Mg3CdZn2Te6 (P1) / DD-RSH-CAM / calculated widest gap near the Fermi level: 2.711 eV / calculated gap between filled and empty levels: 2.711 eV
In4Ga4Se7Te (Pm), neutral O_i center, simulation box of 32 atoms / HSE06+D3(BJ) / calculated widest gap near the Fermi level: 1.379 eV / calculated gap between filled and empty levels: 1.379 eV
Ba2VPO7 (Cm), neutral Ba_i center, simulation box of 33 atoms / DFT-HSE06 / calculated widest gap near the Fermi level: 2.417 eV / calculated gap between filled and empty levels: 2.328 eV / net spin moment of the cell: 2 μB / largest spin moment on one atom: 0.741 μB
beta-CuCNS (P6_3mc), Cr_Cu center, 1 of 8 replaced / DFT-HSE06 / calculated widest gap near the Fermi level: 2.566 eV / calculated gap between filled and empty levels: 2.566 eV / net spin moment of the cell: 5 μB / largest spin moment on one atom: 4.062 μB [experiment: undoped CuCNS (P63mc): band gap = 3.6 eV]